DFT results

* Ag6SbO6 (space group P-31c): DFT-r2SCAN formation energy from the elements -0.5 eV per atom
* V₂Zr₂C₃ (space group C2/m): N12 (remark: doubtful: it includes the strain energy of another functional's geometry) formation energy from the elements -0.7 eV per atom
* MgZnInSn (space group P3m1): DFT-r2SCAN formation energy from the elements 0.0 eV per atom
* Cu₂BaSi (space group P6₃/mmc): DFT-r2SCAN formation energy from the elements -0.3 eV per atom
* CoCuSr₂Si₂ (space group P4̄m2): DFT-PBEsol formation energy from the elements -0.4 eV per atom
* GaZn₂Y (space group Cmcm): DFT-r2SCAN formation energy from the elements -0.5 eV per atom
* GaIrRhTi (space group I4̄m2): DFT-r2SCAN formation energy from the elements -0.9 eV per atom
* Bi2CoPdO6 (space group P21/c): r²SCAN+U formation energy from the elements -1.1 eV per atom
* Au₂Ca₅ (space group C2/c): r²SCAN+rVV10 formation energy from the elements -0.5 eV per atom
* arsenolite (As₄O₆) (space group Fd3̄m): r²SCAN+rVV10 formation energy from the elements -1.3 eV per atom [observed: formation enthalpy -658.5 kJ/mol for As2O3 (298 K, solution calorimetry in NaOH with direct chlorination of As)]
* B2 IrY (space group Pm3̄m): vdW-DF2 formation energy from the elements -1.0 eV per atom [observed: formation enthalpy -132 kJ/mol (powder, direct synthesis calorimetry at 1473 K)]
* Zn₃Au₄Sr₂Ge (space group P4̄m2): DFT-r2SCAN formation energy from the elements -0.5 eV per atom
* RhCrZnO₄ (space group Imma): r²SCAN+U formation energy from the elements -1.8 eV per atom
* Ag₂CaS₂ (space group P3̄m1): WC (remark: doubtful: it includes the strain energy of another functional's geometry) formation energy from the elements -0.9 eV per atom
* Cr2PdTe6 (space group P-31m): r²SCAN+rVV10 formation energy from the elements -0.3 eV per atom
* Cu₇MgS₅Se₃ (space group P3m1): SevenNet-0 (machine-learned potential) formation energy from the elements -0.3 eV per atom
* IrV₃N (space group Cmcm): DFT-r2SCAN formation energy from the elements -0.8 eV per atom
* CeRbCs₂Cl₆ (space group Fm3̄m): r²SCAN+U formation energy from the elements -2.4 eV per atom
* In₂SrO₄ (space group Pnma): DFT-PBEsol formation energy from the elements -2.1 eV per atom
* Zn₂BeSe₂Te (space group P3m1): DFT-PBEsol formation energy from the elements -0.6 eV per atom
* VNi6In (space group P4/mmm): DFT-PBEsol formation energy from the elements -0.2 eV per atom
* K₂AtF (space group P4/nmm): r²SCAN+rVV10 formation energy from the elements -2.2 eV per atom
* Y3Co2In3 (space group C2/m): DFT-r2SCAN formation energy from the elements -0.4 eV per atom
* Mg₅Hg₃S₅Se₃ (space group P3m1): PET-MAD-S 1.6 (machine-learned potential) formation energy from the elements -1.1 eV per atom